First-principles data

TiNbSe₄ [C2/m, No. 12] | r2SCAN+rVV10 | exfoliation energy 23.2 meV/Å^2 | energy cost per atom of exfoliating a layer 83 meV per atom | monolayer density of states at the Fermi level 0.41 per eV per atom | monolayer work function 5.21 eV | layer thickness between outermost atomic planes 3.21 Å
Mg3Sb2 [P-3m1] | HSE06, corrected for spin-orbit coupling | theoretical band gap 0.5 eV; vs experiment: band gap = 0.82 eV (0 K)
Sr₃Bi₂ [R3̄, No. 148], electron carriers | r2SCAN+SOC (remark: The undoped crystal's own electrons and holes change the coefficient by 10 μV/K or more up to 10¹⁸ per cm³ at 300 K, up to 10¹⁹ at 600 K and up to 10²⁰ at 900 K, and the second set's often at heavier doping and lower temperature too. Those values, of which some even have their sign reversed, hang on the gap, and on giving electrons and holes the same relaxation time. r2SCAN usually makes a gap too narrow. HSE06 gives these bands a gap of 0.25 eV) | Seebeck coefficient S at T = 600 K and doping concentration 1e+18 cm⁻³ 53 uV/K | Seebeck coefficient S at T = 600 K and doping concentration 1e+19 cm⁻³ -143 uV/K | Seebeck coefficient S at T = 600 K and doping concentration 1e+20 cm⁻³ -132 uV/K | Seebeck coefficient S at T = 600 K and doping concentration 1e+21 cm⁻³ -57 uV/K
K₂CuRhBr₆ [Fm3̄m, No. 225] | r2SCAN+rVV10 | average electron effective mass 0.33 m0
Mn₂Bi₃ [R3̄c, No. 167] | r²SCAN | PDOS(E_F) of manganese 3d orbitals per eV per atom of Mn 0.40 | PDOS(E_F) of bismuth 6s orbitals per eV per atom of Bi 0.019 | PDOS(E_F) of bismuth 6p orbitals per eV per atom of Bi 0.54
B₂O₃-II | PBEsol | total (electronic + ionic) dielectric constant 6; vs experiment: B2O3 (amorphous): static permittivity = 3.2 (trace sodium oxide impurity)
La₂AlRhO₆ [P2₁/c, No. 14] | r²SCAN | theoretical volume deformation potential a_V of the bandgap -3.35 eV | band gap pressure coefficient 17.7 meV per GPa | theoretical direct-gap volume deformation potential a_V -3.35 eV
MgPdF₄ [Cmmm, No. 65] | r²SCAN | formation energy from the elements -2.6 eV per atom
AgInF4 [P21/c] | r²SCAN | shear modulus G 18.3 GPa | E-modulus 49.1 GPa | ν 0.34 | ρ 5.65 g/cm³ | bulk modulus of elasticity 44.0 GPa | elastic anisotropy index Aᵁ 2.5
La₂Pt₃CuSb₄ [P4̄m2, No. 115] | r²SCAN | mean ε2 over 800–2500 nm (interband only, no Drude term) 33
NH₄WCl₆ [C2/c, No. 15] | r2SCAN+U+rVV10 | E_hull 0.0 meV per atom | ρ 3.29 g/cm³
chalcopyrite ZnGeP₂ [I4̄2d, No. 122] | HSEsol | bulk modulus K 90 GPa; vs experiment: bulk modulus = 79 GPa (energy-dispersive x-ray diffraction in a diamond anvil cell)
ScGe₃O₆H₃ [R3m, No. 160], external pressure of 1.5 GPa | BLYP | average electron effective mass 0.83 m0
cubic carbon(110) grown on ScPtSb(110) | r2SCAN+rVV10 with HSE06 band edges | valence band offset of C with respect to ScPtSb -1.07 eV | conduction band offset of C with respect to ScPtSb 3.46 eV
PtGe2Te2Se2 [C2/m] | HSE06+SOC | relaxation-time-normalized conductivity at room temperature (undoped, third-highest principal value) 0.00063 ×10¹⁸ per Ω m s | relaxation-time-normalized conductivity at 600 K (undoped, third-highest principal value) 0.095 ×10¹⁸ per Ω m s | relaxation-time-normalized conductivity at 900 K (undoped, third-highest principal value) 0.73 ×10¹⁸ per Ω m s
Pd6AuAl [P4/mmm] | r²SCAN | mean ε2 over 800–2500 nm (interband only, no Drude term) 37
wurtzite ZnSe [P63mc] | HSE06 | theoretical band gap 2.6 eV; vs experiment: band gap = 2.8 eV (wurtzite, 300 K, direct)
AgVO3·H2O [Pnma] | r2SCAN+rVV10 shifted to the HSE06 gap | direct absorption onset at α = 1 μm⁻¹ 3.42 eV | theoretical offset of the absorption onset above the band gap 0.09 eV | direct absorption onset at α = 10 μm⁻¹ 3.43 eV | direct optical absorption coefficient α at λ = 589 nm 0.00 per μm | ideal solar cell efficiency for a 0.5 μm thick absorber with direct absorption only 1.5 %
KMn(SO₄)₂ [P1̄, No. 2] | r2SCAN+U | nearest-neighbour S–O distance 1.45 Å | nearest-neighbour Mn–O distance 1.92 Å | nearest-neighbour K–O distance 2.80 Å
HfO₂, oxygen vacancy diffusion, monoclinic, doubly positive | r²SCAN (remark: not checked against measurements) | hopping barrier ΔE_m for the second-shortest site-to-site jump (2.57 Å) 0.34 eV
Ba₂Pd₂SeS₃ [Pm, No. 6] | PBEsol | polycrystalline transverse sound velocity 1.746 km s⁻¹ | elastic Debye temperature θ_D 198.4 K
Sc₃Se₂ [R3̄m, No. 166] | r²SCAN | formation energy from the elements -1.4 eV per atom
Ba₂Ag₂HfSe₅ [C2/m, No. 12] | r2SCAN+SOC (remark: The undoped crystal's own electrons and holes change the coefficient by 10 μV/K or more up to 10¹⁸ per cm³ at 600 K and up to 10¹⁹ at 900 K, and the second set's often at heavier doping and lower temperature too. Those values, of which some even have their sign reversed, hang on the gap, and on giving electrons and holes the same relaxation time. r2SCAN usually makes a gap too narrow. HSE06 gives these bands a gap of 0.85 eV) | relaxation-time-normalized conductivity at room temperature (undoped, third-highest principal value) 0.00012 ×10¹⁸ per Ω m s | relaxation-time-normalized conductivity at 600 K (undoped, third-highest principal value) 0.022 ×10¹⁸ per Ω m s | relaxation-time-normalized conductivity at 900 K (undoped, third-highest principal value) 0.16 ×10¹⁸ per Ω m s
4H-SiC [P63mc], vanadium (V, which isn't a vacancy) on Si's site next to a vacancy of Si | HSE06 (remark: V_Si–v_Si can rearrange into a lower defect) | (2-/-) CTL above the VBM 2.32 eV | (2-/-) CTL below the CBM 0.82 eV | (3-/2-) CTL above the VBM 2.67 eV | (3-/2-) CTL below the CBM 0.47 eV